First-principles data

Task: estimate the r2SCAN+U result for Cs$_2$CoSiO$_4$ [Cmc2$_1$].
Answer: nearest neighbours (Si–O) 1.63 Å, nearest neighbours (Co–O) 1.93 Å and nearest neighbours (Cs–O) 2.99 Å

In the lab, PbTiO3 (P4mm) shows a volume of 12.67 Å³/atom (158 K, diffraction).
Task: estimate the DFT (PBEsol) result for PbTiO$_3$ [P2$_1$/m].
Answer: volume 15.2 Å³ per atom

Task: estimate the DFT (r2SCAN) result for Ba$_4$Nb$_2$TeO$_{12}$ [R3m].
Answer: mean Bader charge (Ba) 1.62 e, mean Bader charge (Nb) 2.77 e, mean Bader charge (Te) 3.36 e and mean Bader charge (O) -1.28 e

Q: What does DFT (r2SCAN) give for the Hf$_2$ZnSb$_3$(113) surface [P$\bar{4}$m2]?
A: The surface energy is 1.01 J/m².

Q: What does DFT (r2SCAN) give for Mg$_2$Cu$_3$P [P6$_3$/mmc]?
A: The unscreened plasma energy of free electrons is 3.02 eV, the least unscreened plasma energy over polarisations is 2.76 eV, the lowest plasmon is 16.25 eV, the sunlight absorbed by an opaque piece is 43 %, the daylight through a 10 nm film is 19 % and the width of hyperbolic range is 0.00 eV.

Task: estimate the r2SCAN+rVV10 with HSE06 band edges result for cubic CdS(110) covered by PdHg(110) (remark: this method failed a lab check: a barrier's change between two metals on one substrate).
Answer: electron barrier 0.35 eV and hole barrier 1.76 eV

Q: What does DFT (r2SCAN) give for ThB12H12 [Cc]?
A: The magnetic moment is 0.00 μB per atom.

Q: What does DFT (r2SCAN) give for YMgScZrO$_6$ [R3]?
A: The shear modulus is 78 GPa and the Young's modulus is 201 GPa.

Q: What does DFT (r2SCAN) give for Hf$_3$Co$_2$Pd [P4/mmm]?
A: The states at Fermi level with spin-orbit coupling is 0.56 per eV per atom.

Task: estimate the r2SCAN+rVV10 result for In4(P2S6)3 [P21/c].
Answer: elastic constant (C11) 32.1 GPa, elastic constant (C12) 8.3 GPa, elastic constant (C13) 10.6 GPa, elastic constant (C22) 96.5 GPa, elastic constant (C23) 24.3 GPa and elastic constant (C33) 78.7 GPa

Q: What does r2SCAN shifted to the HSE06 gap give for BaPdO(AsO$_4$) [C2/c]?
A: The refractive index at 589 nm (along c) is 0.97, the refractive index at 589 nm (perpendicular to the bc plane) is 1.84 and the refractive index at 589 nm (along b) is 2.05.

Experimentally, LaFeO3 (Pnma) has a formation enthalpy of -1374 kJ/mol (298 K).
Q: What does r2SCAN0 give for orthorhombic LaFeO$_3$ [Pnma]?
A: The formation energy is -3.03 eV per atom.